Calculated properties

VHf2TaC4 [R-3m] by PET-OMAD-S (machine-learned potential) → B0 267 GPa
ordered Sn0.5Ge0.5Se [R-3m, #166], +3% uniaxial strain along [11-20] by HSE → calculated electronic band gap 0.0 eV
LiGe2N3 [Cmc2_1, #36] by HSE → calculated direct band gap 4.41 eV, calculated Eg (with SOC) 4.41 eV; vs measured: band gap 4.16 eV
Pd3Pt2Zn2 [C2/m] by r²SCAN → Pd–Zn nearest-neighbor distance 2.63 Å, Pt–Zn nearest-neighbor distance 2.63 Å
xifengite (Fe5Si3), substitutional In impurity at the Fe site (In_Fe) (15-fold site), 1 in 20 by r²SCAN (remark: doubtful) → total magnetic moment per cell 33.57 μ_B
NpGe3 [Pm-3m] by r²SCAN → abs(m_spin) on Np (SOC) 3.14 μ_B
beta-strontium hafnium sulfide, Hf vacancy defect (v_Hf) by r2SCAN with HSE06 band edges → trap level Et − Ev (+4/+2) 0.50 eV, trap depth Ec − Et (+4/+2) 1.82 eV, trap level Et − Ev (+2/0) 0.74 eV, trap depth Ec − Et (+2/0) 1.58 eV, trap level Et − Ev (0/−4) 1.27 eV, trap depth Ec − Et (0/−4) 1.06 eV
ZrMn4Al8 intermetallic [I4/mmm, #139], (101) surface, ZrMn2Al2 termination above Al by r²SCAN → electron work function 4.2 eV
GaP [P63/mmc] by GGA-PBEsol → D(E) averaged from about 0.2 eV below to about 0.2 eV above EF 0.365 states/eV per atom, mean Fermi speed 7.729 10⁵ m/s, energy relative to zinc blende 382.8 meV per atom
yttrium chromite (001) [Pnma]/copper tantalum sulfide (110) [P-43m] interface by r2SCAN+rVV10 → work of separation W_sep 1.34 J/m², shortest interatomic distance across the interface 1.90 Å, interface dipole potential step ΔV -0.433 eV
Sc3GeSe2 [Immm, #71] by r²SCAN → EFG Vzz (Ge) 2.16 ×10²¹ V/m², asymmetry parameter η of the Ge EFG tensor 0.07, magnitude of the Ge quadrupole coupling constant 10.2 MHz, maximum germanium nuclear quadrupole resonance (NQR) frequency 1.70 MHz, EFG Vzz (Se) -1.70 ×10²¹ V/m², asymmetry parameter η of the Se EFG tensor 0.09
Zr3PbO (zirconium lead oxide) [Cmcm, #63] by r²SCAN → real dielectric function ε1(633 nm) 1.6, imaginary permittivity ε″ at 633 nm 19
Na2YBiO4 (sodium yttrium bismuth oxide) [P2/m, #10] by DFT-LDA → E_form -2.2 eV per atom
C (carbon) [Fd-3m, #227], Fe interstitial defect (Fe_i), in the growth that favours it most by r2SCAN with HSE06 band edges → ΔHf (EF = E_VBM + Eg/2) 15.32 eV
NiCo3F8 (nickel cobalt fluoride) [P1, #1] by r2SCAN+U → elastic tensor component C44 14.0 GPa, elastic tensor component C55 13.8 GPa, elastic tensor component C66 7.8 GPa, elastic tensor component C14 5.9 GPa, elastic tensor component C15 -0.1 GPa, elastic tensor component C16 0.3 GPa
I4/mmm NbGa3(001) on I4/mmm Ba3In2O6(001) by r2SCAN+rVV10 → shortest interatomic distance across the interface 1.84 Å, interface dipole potential step ΔV 1.94 eV
Fe3TiV2(PO4)6 [P1, #1] by r2SCAN+U → EFG Vzz (Ti) 0.71 ×10²¹ V/m², asymmetry parameter η of the Ti EFG tensor 0.65, magnitude of the Ti quadrupole coupling constant 4.21 MHz, maximum titanium nuclear quadrupole resonance (NQR) frequency 0.862 MHz
junction between CdS1−xTex (x = 0.25) and gallium antimonide, strained to GaSb (110) by HSE06 + SOC (remark: this method failed a lab check: barrier for electrons) → CBM of GaSb relative to CdS0.75Te0.25 0.596 eV
Sr8As5Cl [I-4, #82] by r2SCAN+rVV10 → average atomic basin volume of strontium from Bader analysis 20.7 Å^3, average atomic basin volume of arsenic from Bader analysis 43.5 Å^3, average atomic basin volume of chlorine from Bader analysis 34.0 Å^3
RuPdZnGa intermetallic [F-43m, #216] by r²SCAN → lattice parameter a 6.020 Å, volumetric mass density 10.43 g/cm^3, mean NN distance 2.607 Å
CuGaSe2 (copper gallium diselenide) [I-42m, #121] by GGA-PBEsol → highest Γ-point phonon frequency of the simulation cell 321.5 cm-1
Ba3SnO4 [Pmn21], electrons by r2SCAN + SOC → Seebeck coefficient at 600 K and a carrier concentration of 1e+18 cm⁻³ -660 μV/K, Seebeck coefficient at 600 K and a carrier concentration of 1e+19 cm⁻³ -463 μV/K, Seebeck coefficient at 600 K and a carrier concentration of 1e+20 cm⁻³ -272 μV/K, Seebeck coefficient at 600 K and a carrier concentration of 1e+21 cm⁻³ -110 μV/K
SrNi3B [Imma] by r²SCAN (remark: metallic, and in good metals electrons carry most of the heat) → bulk modulus divided by modulus of rigidity 2.10, longitudinal sound velocity 5.28 km s⁻¹, shear wave velocity 2.85 km s⁻¹, average elastic wave velocity vm 3.18 km s⁻¹, TD 387 K, minimum lattice contribution to the thermal conductivity 1.0 W/m·K
YScSbTe [R3m, #160] by r2SCAN+rVV10 → interband ε2 at 3 eV 9.9, interband ε2 at 5 eV 8.0
Rb3AgBe2F8 (rubidium silver beryllium fluoride) [P-3m1, #164] by r²SCAN → E_form -3.0 eV per atom
Ga2Sn3 intermetallic [R-3c, #167] by r²SCAN → average atomic basin volume of gallium from Bader analysis 20.9 Å^3, average atomic basin volume of tin from Bader analysis 27.3 Å^3
CrGeON [Pmc21] by r²SCAN → Néel temperature TN 926 K, mean-field transition temperature TMF 2080 K, Weiss constant θ -2390 K, width of the magnon spectrum 284 meV, maximum magnon velocity 90 km s⁻¹
BaSe2 [C2/c], Br on Se's site by r2SCAN+rVV10 with HSE06 band edges → trap level Et − Ev (+1/−1) 0.66 eV, trap depth Ec − Et (+1/−1) 0.98 eV
Sr3Cu2In4 intermetallic [C2/m, #12] by r²SCAN → volume-normalised absorption cross-section of a small spherical particle in water over 400–700 nm 25 μm²/μm³, volume-normalised absorption cross-section of a small spherical particle in water over 700–1350 nm 4.7 μm²/μm³
interface between a-Hf0.6Y0.4O1.8 and indium phosphide by r2SCAN with hybrid band edges (remark: a learned potential made the glass; this method failed its lab check) → conduction band offset (CBO, Hf0.6Y0.4O1.8 minus InP) 2.725 eV, valence band offset (VBO, barrier for holes from InP into Hf0.6Y0.4O1.8) 2.173 eV
BaAl2O(BO3)2 [R32, #155], O self-interstitial (O_i) by HSE → trap level Et − Ev (+1/0) 0.98 eV, trap depth Ec − Et (+1/0) 5.41 eV, trap level Et − Ev (0/−1) 3.15 eV, trap depth Ec − Et (0/−1) 3.24 eV, trap level Et − Ev (−1/−2) 3.54 eV, trap depth Ec − Et (−1/−2) 2.85 eV
KSmP2S6 [P21], at 300 K by r²SCAN → lattice thermal conductivity 1.1 W/m·K, lattice thermal conductivity without isotope scattering 1.1 W/m·K, polycrystalline lattice thermal conductivity (100 nm grain size) 0.80 W/m·K, lattice heat diffusivity 0.74 mm²/s, volumetric specific heat at constant volume 1.46 MJ/(m³ K), heat-capacity-weighted anharmonic phonon linewidth as a percentage of frequency 2.5